First-principles data

We ran PBE+D3(BJ) on CdS (P63/mmc) and found that its atomic volume is 20.6 Å^3/atom. In the lab, CdS (F-43m) shows a volume of 24.81 Å³/atom (diffraction). When Rh2HfAl (No. 225) is calculated with r2SCAN, from the optical spectrum, the Drude plasma frequency is 4.67 eV.